| Compound | Symmetry | Case | Functional | Remark | Result | experiment |
|---|---|---|---|---|---|---|
| tetragonal AsCe2GaSb4 | I4mm | - | PET-OMat-S (machine-learned potential) | - | K0 61 GPa | - |
| monoclinic Cu2LaO4Y | P2/m | - | r2SCAN | doubtful | hole effective mass (harmonic mean over directions) 1.957 m_e | - |
| tetragonal BaN2Zr | P4/nmm | - | PBE | - | calculated E_gap 1.08 eV | band gap 1.97 eV (polycrystal, optical absorption edge) |
| GaBAs2 | P-4m2 | -1% biaxial strain in the (001) plane | PBEsol | without LO-TO splitting | ω_max(Γ) 613 cm⁻¹ | - |
| orthorhombic IrLuSi | Pnma | wavelength: 633, thickness: 10 | PBE, for the best-conducting or the mean polarisation | - | energy ħω_pl of the lowest plasma resonance (highest-conductivity or mean polarisation) 18.12 eV | - |
| orthorhombic AgKS | Cmcm | - | HSE06 | - | calculated E_gap 3.06 eV | - |
| orthorhombic LaO4ScSr | Cmc21 | - | PBE | - | ρ_calc 5.29 g cm⁻³; energy above the lowest-energy combination of other phases 29 meV atom⁻¹; E_coh per atom 6.47 eV atom⁻¹ | - |
| lautite (CuAsS) | Pnma | - | r2SCAN | - | ρ_calc 4.90 g cm⁻³; energy above the lowest-energy combination of other phases -13 meV atom⁻¹; E_coh per atom 3.48 eV atom⁻¹ | CuAsS (lautite, Pna21): density 4.9 g/cm³ (measured) |
| ZrTiSnSe6 | Cm | sheet, 1 layer | PBE+D3(BJ) | - | energy of cleavage 0.42 J/m^2 | - |
| hexagonal MoN2Ti | P-6 | +2% uniaxial strain along [11-20] | PBE | - | V/N 10.7 Å^3/atom | - |
| Sn2Ge2SSe3 | Pm | -2% biaxial strain in the (001) plane | PBEsol0 | - | calculated direct gap Eg,dir 1.764 eV | - |
| tetragonal dititanium oxide | I41/amd | - | r2SCAN | - | net spin moment 0.00 μ_B/atom | - |